Simulation summary

LuWO4Cl(0 0 1) surface (space group P-1, triclinic), outermost layer O, subsurface W, from the bulk band edges / r2SCAN / E_vac − E_VBM: 8.6 eV
amorphous B56Ca38Al6 oxide / r2SCAN (remark: a learned potential made the glass) / static dielectric constant ε0: 8.877
Nb4Mo2Al3C3 (space group C2/c) / r2SCAN / occupation n_2p per C atom: 3.1 / DOS-weighted average of E − EF over occupied C 2p states: -5.06 eV
Pt7Al (space group Fm-3m) / PBEsol / polycrystalline longitudinal sound velocity: 4.382 km s⁻¹ / transverse wave speed cT in a polycrystalline solid: 1.996 km s⁻¹ / Debye temperature ΘD from the average sound velocity: 272.7 K
chopinite Mg3(PO4)2(1 0 0) surface / r2SCAN / surface formation energy: 0.7 J m⁻²
rhombohedral LaAlO3, oxygen-site nitrogen paired with lanthanum-site calcium (N(O)–Ca(La)) / r2SCAN / complex binding energy for (Ca(La)-N(O))^3+ formed from Ca(La)^1- + N(O)^4+ (isolated defects minus complex): 1.55 eV / complex binding energy for (Ca(La)-N(O))^2+ formed from Ca(La)^1- + N(O)^3+ (isolated defects minus complex): 1.03 eV / complex binding energy for (Ca(La)-N(O))^1- formed from Ca(La)^1- + N(O)^0 (isolated defects minus complex): 0.03 eV / complex binding energy for (Ca(La)-N(O))^2- formed from Ca(La)^1- + N(O)^1- (isolated defects minus complex): -0.21 eV
Sr2Zn3Ge (space group Pmm2) / r2SCAN / worst-axis resistivity scaling figure of merit ρ0 × λ: 20.4 ×10⁻¹⁶ Ω m²
MgAl2S4 (space group R-3m, rhombohedral) / HSE06 / calculated minimum direct band gap: 3.17 eV / calculated E_gap with SO coupling: 2.95 eV; vs experiment: MgAl2S4 (Pnma): band gap 4.33 eV (single crystal, 13 K, optical absorption), optical gap 4.33 eV (at 13 K, by optical absorption, on a single crystal)
YSc2Zn3 (space group P4/mmm, tetragonal) / r2SCAN / R(450 nm): 46 % / R(550 nm): 49 % / R(633 nm): 49 % / R(650 nm): 49 %
SrCu(TeO3)2 (space group C2/c, monoclinic), temperature: 600 K / r2SCAN / κ_lat (a axis): 1.0 W/(m K) / κ_lat (b axis): 1.8 W/(m K) / lattice thermal conductivity along [001]: 1.3 W/(m K)
Zr3TiO8 (space group P-43m, cubic), pressure: 5 GPa / HSE06 / mean atomic volume: 11 A^3/atom
C2H16N4O18P2U2 (space group P-1) / r²SCAN+rVV10 / mean atomic volume: 10 A^3/atom